Calculated properties

1. Pb₂Te₃ [C2/c, no. 15], negative charge carriers (e⁻): HSE06 + SOC absolute Seebeck coefficient S(T = 900 K) at doping level N = 1e+18 cm⁻³ -36 μV/K, absolute Seebeck coefficient S(T = 900 K) at doping level N = 1e+19 cm⁻³ -177 μV/K, absolute Seebeck coefficient S(T = 900 K) at doping level N = 1e+20 cm⁻³ -219 μV/K, absolute Seebeck coefficient S(T = 900 K) at doping level N = 1e+21 cm⁻³ -85 μV/K
2. Bi₄GeTe₇ [P-3m1, no. 164]: r2SCAN+rVV10 shifted to the HSE06 gap long-wavelength index of refraction 5.26, ε_inf 27.7, refractive index at a wavelength of 589 nm 7.32, birefringence Δn at long wavelengths 0.240, optical anisotropy Δn (589 nm) 0.835, direct absorption edge (α = 1 μm⁻¹) 1.08 eV
3. Li₂AlO₄B [P2₁/c, no. 14]: DFT-HSE06 calculated VBM–CBM gap 6.85 eV
4. Ga₃Fe₅ [Cmmm, no. 65]: DFT-r2SCAN (remark: metallic, and in good metals electrons carry most of the heat) Pugh ratio (K/G) 2.87, v_l 5.14 km s⁻¹, transverse sound velocity 2.51 km s⁻¹, average acoustic velocity 2.82 km s⁻¹, T_Debye 359 K, theoretical minimum κ_L 1.0 W m⁻¹ K⁻¹
5. Lu2Si2O7 [C2/m]: DFT-HSE06 calculated smallest direct band-gap energy E_g,dir 6.54 eV, calculated band gap with SOC 6.46 eV [experiment: optical gap 7.15 eV (10 K, exciton peak in synchrotron VUV luminescence excitation)]
6. NbZr₃C₂N₂ [P-6m2, no. 187]: r2SCAN-L calculated VBM–CBM gap 0.00 eV
7. Co₂U [Fd-3m, no. 227]: DFT-r2SCAN mean Bader effective charge Q_B of U 0.89 e, mean Bader effective charge Q_B of Co -0.45 e
8. Mn3FeNi12 [P4/mmm]: DFT-r2SCAN manganese 3d density of states at the Fermi energy per eV per manganese atom 0.14, iron 3d density of states at the Fermi energy per eV per iron atom 0.13, nickel 3d density of states at the Fermi energy per eV per nickel atom 0.38
9. ordered In₀.₂₅Ga₀.₇₅Sb [P-4m2, no. 115]: PET-MAD-S 1.6 (machine-learned potential) volume per atom 30.4 Å3/atom
10. SnPtU [P-62m, no. 189], ε_[1-100] = +1%, uniaxial: DFT-r2SCAN magnetization M 1.01 μ_B/atom
11. YIr [P63/mmc]: MACE-MPA-0 (machine-learned potential) frequency of the lowest Γ-point optical mode (negative values denote imaginary frequencies) 90.64 1/cm
12. ordered Cs₀.₅Na₀.₅BH₄ [R-3m, no. 166]: DFT-HSE06 calculated smallest direct band-gap energy E_g,dir 7.01 eV, calculated band gap with SOC 6.77 eV
13. Hf2TlC [P63/mmc], spin-orbit: if heavy: the bands' velocities (r2SCAN, with PBEsol's spin-orbit correction) ħω_p (r²SCAN) 4.02 eV
14. Ga₄Ru₄Sr₃ [I-43m, no. 217]: DFT-r2SCAN λ at the reflectance dip 470 nm, dip reflectance 35 %
15. IrYP₂ [I-4m2, no. 119]: optB88-vdW frequency of the lowest Γ-point optical mode (negative values denote imaginary frequencies) 110.9 1/cm
16. amorphous Ta71Al18Ba11 oxide: r2SCAN+rVV10 (remark: a learned potential made the glass) material density 6.81 g/cm3